## lanthanum nickel iodide La₈Ni₈I₃ (P6̄m2, No. 187)
DFT-r2SCAN results
site magnetic moment (max.): 0.06 μB
magnetization: 0.01 T
absolute value of the spin polarization at EF: 3 %
E(lowest non-FM order) − E(FM): 9 meV per magnetic atom

## Ba4Co2O3(PO4)2 (R-3m)
r2SCAN+U results
site magnetic moment (max.): 2.42 μB
magnetization: 0.00 T
E(lowest non-FM order) − E(FM): -94.5 meV per magnetic atom

## lithium copper nickel fluoride LiCuNiF₆ (R3, No. 146)
r2SCAN+U results
site magnetic moment (max.): 1.65 μB
magnetization: 0.00 T
E(lowest non-FM order) − E(FM): -115.2 meV per magnetic atom

## L10 iron platinum (P4/mmm, No. 123)
DFT-r2SCAN results
site magnetic moment (max.): 3.29 μB
magnetization: 1.49 T
absolute value of the spin polarization at EF: 56 %
E(lowest non-FM order) − E(FM): 24 meV per magnetic atom
lab value: ordered moment 2.8 μB (for Fe, by neutron diffraction, on a bulk sample), net moment 1.7 μB/atom

## intermetallic Fe₃Ir (Fm3̄m, No. 225)
DFT-r2SCAN results
site magnetic moment (max.): 3.08 μB
magnetization: 2.19 T
absolute value of the spin polarization at EF: 19 %
E(lowest non-FM order) − E(FM): 133 meV per magnetic atom

## NaFe₂OCl₅ (P1, No. 1)
r2SCAN+U results
site magnetic moment (max.): 3.65 μB
magnetization: 0.00 T
E(lowest non-FM order) − E(FM): -154 meV per magnetic atom

## LiVI3 (R3c)
DFT-PBE results
site magnetic moment (max.): 2.64 μB
magnetization: 0.23 T
E(lowest non-FM order) − E(FM): 9 meV per magnetic atom

## NaMnB2O5 (P-1)
r2SCAN+U results
site magnetic moment (max.): 3.26 μB
magnetization: 0.00 T
E(lowest non-FM order) − E(FM): -2 meV per magnetic atom